First-principles data

A vacant potassium site in potassium hexaiodotellurate (space group P2_1/c) was studied in r²SCAN+rVV10 with HSE06 band edges (remark: further charges may be stable), where its ZPL energy for electron capture by the 0 charge state equals 1.69 eV, its Franck–Condon shift for electron capture at charge 0 equals 0.95 eV, its average phonon energy for electron capture in charge state 0 equals 12 meV, its Huang–Rhys factor (lower bound) for electron capture in the 0 charge state equals 78.5, its classical activation energy for non-radiative electron capture by a centre of charge 0 equals 0.14 eV and its peak photon energy emitted if electron capture by the 0 charge state is radiative equals 0.74 eV. Within r2SCAN, BaCa2Ag2In2 (space group R-3m) is found to have an Im ε_inter at ħω = 0.5 eV of 33, an Im ε_inter at ħω = 0.75 eV of 23, an Im ε_inter at ħω = 1 eV of 19, an Im ε_inter at ħω = 1.25 eV of 18, an Im ε_inter at ħω = 1.5 eV of 19 and an Im ε_inter at ħω = 2 eV of 13. Ta8CoPd3 (space group P4/mmm) was studied in MACE-MPA-0 (machine-learned potential), where its second-order elastic constant C11 equals 258.9 GPa, its second-order elastic constant C12 equals 125.2 GPa, its second-order elastic constant C13 equals 142.4 GPa, its second-order elastic constant C33 equals 266.4 GPa and its second-order elastic constant C44 equals 52.34 GPa. Within r²SCAN+rVV10, amorphous As43Se57 (remark: a learned potential made the glass; its conductivities tend to be high) is found to have a k_min(300 K) in the Cahill-Pohl model of 0.26 W/m·K, a high-temperature limit of the Cahill-Pohl minimum thermal conductivity of 0.27 W/m·K, a longitudinal sound speed c_L of 2.21 km/s and a v_T of 1.15 km/s. Within r²SCAN+rVV10, Rb2LuScS4 (space group P-3m1) is found to have a mean phonon frequency ⟨ω⟩ for Rb atoms of 89 cm-1, a mean phonon frequency ⟨ω⟩ for Lu atoms of 108 cm-1, a mean phonon frequency ⟨ω⟩ for Sc atoms of 197 cm-1 and a mean phonon frequency ⟨ω⟩ for S atoms of 229 cm-1. Sc3MgZn (space group Cmcm) was studied in r2SCAN, where its E_form equals -0.1 eV per atom. Sr2AgBiO6 (space group P2_1/c) was studied in r2SCAN, where its E_form equals -1.7 eV per atom. Ca2LaMg2Ge2O8(AsO4) (space group Ibca) was studied in a hybrid's calculation of manganese's light (HSE06 ΔSCF on r²SCAN+U's structure, scaled to measurement), where its Mn²⁺ photoluminescence (PL) energy equals 1.45 eV. Tin substituting for indium in AgInGeTe4 (space group I-4) was studied in r²SCAN+rVV10 with HSE06 band edges, where its ZPL position for hole capture by a center of charge 0 equals 0.84 eV, its E_rel (h⁺ capture at q = 0) equals 0.30 eV, its mean phonon energy E_ph for capture of a hole by the 0 charge state equals 12 meV, its Huang–Rhys factor (lower bound) for hole capture in the 0 charge state equals 25.3, its classical barrier ΔE_b for non-radiative hole capture in the 0 charge state equals 0.24 eV and its photoluminescence peak energy for radiative recombination of a valence-band hole with the defect in charge state 0 equals 0.54 eV. Within rSCAN, BaAu2SnSe4 (space group I222) is found to have a calculated smallest direct gap of 1.010 eV. Interstitial Al in CaAl2O4 (space group P21/m) was studied in r²SCAN with HSE06 band edges, where its PL FWHM (300 K, electron capture, initial charge +3) equals 0.84 eV. Within HSE06, Al2S2Te (space group I41md) (on the lattice of Ga2S2Te) is found to have a calculated smallest direct gap of 3.718 eV. CH7N7O4 (space group Pc) (at 4 GPa) was studied in r²SCAN+D3(BJ), where its distance from hydrogen to the furthest atom in its first coordination sphere equals 1.016 angstrom and its dilatation ΔV/V equals -13.36 %. Within r²SCAN+rVV10 and r²SCAN, LiGa(NH2)4 (space group P2_1) is found to have a frequency of the most intense IR-active phonon of 523 cm-1, an intensity of the strongest infrared line of 328 km/mol, a total intensity of the IR-active modes of 3096 km/mol and a highest infrared-active longitudinal optical mode frequency of 3569 cm-1. A 2D sheet of ordered GaSe0.5S0.5 (space group R3m) (1 layer) was studied in HSE06@PBE (remark: doubtful), where its E_vac − E_CBM equals 3.5 eV. V2CrSi (space group P4_2/mmc) was studied in r2SCAN, where its average Bader volume of V equals 10.6 Å³, its average Bader volume of Cr equals 11.7 Å³ and its average Bader volume of Si equals 16.4 Å³. Within SevenNet-0 (machine-learned potential), lanthanum substituting for scandium in Sc4TiN4 (space group I4/m) (1 in 16) is found to have a substitution energy of 2.6 eV. Bi3Mn on alumina was studied in r2SCAN (remark: a learned potential made the glass), where its Φ_m,vac (separated metal slab) equals 4.095 eV and its unrelaxed work of adhesion equals 0.182 J m⁻². ordered AlAs0.8Sb0.2 (space group I-4) (+1.5% uniaxial strain along [001]) was studied in HSE06, where its lattice constant a equals 9.081 angstrom, its unit cell dimension c equals 5.860 angstrom, its D_calc equals 3.823 g cm⁻³, its mean distance to the closest neighbouring atom equals 2.483 angstrom, its smallest first-neighbour distance of arsenic equals 2.464 angstrom and its distance from arsenic to the furthest atom in its first coordination sphere equals 2.478 angstrom. Pm on Ca's site in dolomite CaMg(CO3)2 (space group R-3) was studied in r²SCAN with HSE06 band edges, where its ZPL position for hole capture by a center of charge 0 equals 5.26 eV, its E_rel (h⁺ capture at q = 0) equals 2.52 eV, its mean phonon energy E_ph for capture of a hole by the 0 charge state equals 94 meV, its classical barrier ΔE_b for non-radiative hole capture in the 0 charge state equals 0.74 eV, its photoluminescence peak energy for radiative recombination of a valence-band hole with the defect in charge state 0 equals 2.74 eV and its full width at half maximum of the emission band at 300 K for hole capture at charge 0 equals 1.17 eV. Within PBEsol, Ta3Ti5 (space group P4/mmm) (remark: doubtful: it relaxed to a cell whose proportions differ from the given one's by over 8%) is found to have a lowest zone-centre optic mode frequency (negative when imaginary) of 48.80 cm-1. Within HSE06, WMoNiAl (space group F-43m) (on the lattice of TaMoNiAl) is found to have a lowest zone-centre optic mode frequency (negative when imaginary) of 172.4 cm-1. Y2CoNiSn4 (space group Pm) was studied in r2SCAN, where its N(E_F) including spin-orbit coupling equals 0.29 per eV per atom. Within r2SCAN, Ag2CdSiSeS3 (space group Cm) is found to have an E_form of -0.5 eV per atom. Free holes in SrGa2Sb2O7 (space group R32) was studied in HSE06 with spin–orbit coupling, where its max. power factor/τ (Seebeck magnitude ≥ 100 μV/K, T = 300 K) equals 6.1 ×10¹⁰ W/(m K² s). Within r2SCAN, BaTa2O6 (space group P-31m) is found to have a modulus of elasticity in shear of 39 GPa and a Young's modulus of 104 GPa. ordered Ta0.5Nb0.5As0.5Sb0.5 (space group Pmm2) was studied in PET-OMAD-S (machine-learned potential), where its lowest zone-centre optic mode frequency (negative when imaginary) equals 52.13 cm-1. Within r2SCAN, FeCm4OS6 (space group P6_3mc) is found to have an E_form of -2.1 eV per atom. Within r²SCAN+rVV10, C11H10Cl2CuIN2S2 (space group P-1) is found to have a number of 3p electrons per chlorine atom in filled states of 5.0 and a centroid of the occupied Cl 3p PDOS (E_VBM = 0) of -4.61 eV. Bi2Se2S (space group R3m) was studied in r²SCAN+rVV10, where its ab-plane effective electron mass equals 0.15 m_0 and its electron effective mass along [001] equals 2.1 m_0. ordered BeGe0.5Si0.5As2 (space group I-4) was studied in r²SCAN shifted to the HSE06 gap, where its refractive index n (λ → ∞) equals 3.17, its ion-clamped dielectric constant equals 10.0, its optical constant n at 589 nm equals 3.60, its optical birefringence (λ → ∞) equals 0.025, its 589 nm birefringence equals 0.027 and its optical absorption edge at 1 μm⁻¹ (direct transitions only) equals 2.14 eV. LaAg5Ga2 (space group Immm) was studied in r2SCAN, where its number of 5d electrons per lanthanum atom in filled states equals 2.1, its occupied La 5d band center relative to the Fermi level equals -2.11 eV, its number of 4f electrons per lanthanum atom in filled states equals 0.1, its occupied La 4f band center relative to the Fermi level equals -1.56 eV, its number of 4d electrons per silver atom in filled states equals 9.8 and its occupied Ag 4d band center relative to the Fermi level equals -4.97 eV.